Calculated properties

- CaAl4O7 (Pmn21): DFT-r2SCAN frequency of the most intense IR-active phonon 726 cm^-1, band strength A of the most intense IR absorption 974 km/mol, combined IR intensity of all vibrational modes 7439 km/mol, highest longitudinal-optic (LO) polar mode frequency 979 cm^-1
- Au–Mo bimetal interface: DFT-r2SCAN excess energy per unit interface area 0.828 J/m², ideal work of adhesion 3.09 J/m²
- Bi1 Cs1 Cu1 F6 (P1): r2SCAN+U formation energy per atom -2.44 eV per atom
- Au1 Mg2 Sr2 (C2/c): DFT-r2SCAN PDOS(E_F) of strontium 4d orbitals per eV per atom of Sr 0.89, PDOS(E_F) of gold 5d orbitals per eV per atom of Au 0.048
- tetragonal BaSrTi₂O₆ (100) [perovskite (110)]/orthorhombic Sc₂Te₃ (001): r2SCAN+rVV10 with HSE06 band edges valence band offset ΔE_v (positive if lower in Sc₂Te₃) -2.69 eV, conduction band offset ΔE_c (positive if lower in Sc₂Te₃) 0.29 eV
- Ag2 Fe2 O5 Se2 Sr3 (I4/mmm): DFT-r2SCAN Ag root mean square displacement (1D RMSD) at 298 K 0.156 Å, Sr root mean square displacement (1D RMSD) at 298 K 0.095 Å, Fe root mean square displacement (1D RMSD) at 298 K 0.074 Å, O root mean square displacement (1D RMSD) at 298 K 0.099 Å, Se root mean square displacement (1D RMSD) at 298 K 0.095 Å
- mullite-type Bi₂Ga₄O₉: DFT-r2SCAN calculated band gap E_g 3.43 eV [measured: band gap = 2.75 eV (powder)]
- Cu10 In1 Sn1 (C2/m): HSE12s+SOC calculated band gap E_g 0.00 eV
- Ca2 Fe1 O6 Re1 (P2₁/c): r2SCAN+U electron occupation of the 3d subshell per iron atom 6.1, mean energy of the filled iron 3d states measured from the valence band edge -4.29 eV, electron occupation of the 5d subshell per rhenium atom 4.1, mean energy of the filled rhenium 5d states measured from the valence band edge -6.21 eV, electron occupation of the 2p subshell per oxygen atom 5.1, mean energy of the filled oxygen 2p states measured from the valence band edge -4.70 eV
- Cu1 Pt2 Se4 (P2/m): r2SCAN+rVV10 theoretical density 8.96 g cm⁻³, decomposition energy (negative if stable) 18 meV per atom, cohesive energy of the solid 4.25 eV per atom
- Zn3InAlSe6 (R3): DFT-HSE06 calculated band gap E_g 2.35 eV
- Ga3 Hf2 Zr1 (Cmmm): DFT-r2SCAN min. optical phonon freq. at Γ (imag. as negative) 112.7 cm^-1
- Ag1 F6 In1 Ni1 (P3̄1c): r2SCAN+U Ag phonon band center 83 cm^-1, Ni phonon band center 231 cm^-1, In phonon band center 175 cm^-1, F phonon band center 289 cm^-1
- amorphous O₆₀La₂₀Al₂₀, C interstitial (Cᵢ): DFT-HSE06 (remark: this method missed its lab check; a learned potential made the glass; often inside a band) trap level σ over sites (vertical transition +1 → 0, energies from E_v) 0.34 eV, trap level σ over sites (vertical transition -1 → -2, energies from E_v) 0.25 eV
- Ga2 Zr1 (P6/mmm): DFT (LDA) mean atomic volume 16.9 A^3/atom [measured: Ga2 Zr1 (Cmmm): volume = 17.69 Å³/atom (diffraction)]
- Co1 Ni1 Sc1 Si2 (I4̄m2): DFT-r2SCAN volume-normalised absorption cross-section of a small spherical particle in water over 400–700 nm 18 μm²/μm³, volume-normalised absorption cross-section of a small spherical particle in water over 700–1350 nm 6.9 μm²/μm³
- TeSe2 (C2/m), -1.5% biaxial strain in the (100) plane: PBE0 calculated band gap E_g 1.71 eV
- ordered Mg₀.₇₅Zn₀.₂₅O (Pm3̄m), Mg vacancy (V_Mg), in the growth that favours it most: r2SCAN with HSE06 band edges (remark: further charges may be stable) defect formation energy with E_F halfway between the VBM and CBM 0.59 eV
- Ba1 O13 S4 (C2/c): DFT-r2SCAN m_e* along b 0.77 m0, m_e* at 30° from the (100) plane normal 0.80 m0, effective electron mass at 30° to the c direction 1.1 m0
- B3 Li2 N1 O4 (Cmc2₁): DFT-r2SCAN bulk modulus 183 GPa
- Mo3 O8 Ta1(100) (P1): DFT-r2SCAN surface energy per unit area 1.41 J/m²
- Hf2SnSSe5 (Cm), Sb substituting for Se (site 3 of 3), 1 in 30: HSE06+D3(BJ) (remark: doubtful) calculated largest E_g near the Fermi energy 0.217 eV, calculated energy separation between the highest filled and lowest empty states 0.000 eV
- BaGd2S4 (Pnma): r2SCAN+rVV10 G-modulus 32.8 GPa, Young's modulus E 83.4 GPa, Poisson's ratio ν 0.27, theoretical density 5.29 g cm⁻³, B 59.9 GPa, Ranganathan–Ostoja-Starzewski anisotropy index 0.18 [measured: density = 5.19 g/cm³ (CaFe2O4 type, X-ray density)]
- ordered Mg₀.₇₅Hg₀.₂₅Se (Pmn2₁), Se vacancy (V_Se), site 2a at 0 0.18 0.37, in the growth that favours it most: r2SCAN+rVV10 with HSE06 band edges (remark: further charges may be stable) charge-state +2 formation energy (E_F at the VB maximum) -0.20 eV, charge-state 0 formation energy (E_F at the VB maximum) 2.25 eV
- Ag2 La3 Zn1 (P4/mmm): TASK average DOS within approximately ±0.2 eV of the Fermi level 0.594 states/eV per atom
- Cu1 O6 Ra2 Te1 (C2/m): r2SCAN+U V_zz(Cu) -18.4 ×10²¹ V/m², (V_xx − V_yy)/V_zz at the Cu site 0.02, magnitude of C_Q(Cu) 97.7 MHz, highest nuclear quadrupole resonance frequency of copper 48.8 MHz
- Cu5 Fe1 Pd4 (P4/mmm): DFT-r2SCAN ε_2 at 3 eV excluding the intraband (Drude) term 10, ε_2 at 5 eV excluding the intraband (Drude) term 5.1
- Ba1 Ni2 P4 (Fddd): DFT-r2SCAN electronic density of states at the Fermi level N(E_F) 0.37 per eV per atom
- Ba3 N2 Ni1 O1 (P4/mmm): DFT-r2SCAN K/G 2.25, longitudinal acoustic velocity 4.35 km s⁻¹, sound velocity v_T (shear mode) 2.30 km s⁻¹, average elastic wave velocity v_m 2.57 km s⁻¹, Debye temperature T_D 276 K, minimal lattice thermal conductivity (k_min) 0.65 W/mK
- amorphous Co₇₅B₁₉C₆ (at.%): DFT-r2SCAN (remark: a learned potential made the glass) mass per unit volume 8.22 g cm⁻³
- Rb2MgHgF6 (Fm-3m): DFT-r2SCAN shortest Mg–F bond length 1.99 Å, shortest Hg–F bond length 2.29 Å, shortest Rb–F bond length 3.03 Å
- Mg5 Pd6 Y1 (P2/m): DFT-r2SCAN (remark: metallic, and in good metals electrons carry most of the heat) K/G 4.18, longitudinal acoustic velocity 4.33 km s⁻¹, sound velocity v_T (shear mode) 1.84 km s⁻¹, average elastic wave velocity v_m 2.08 km s⁻¹, Debye temperature T_D 242 K, minimal lattice thermal conductivity (k_min) 0.68 W/mK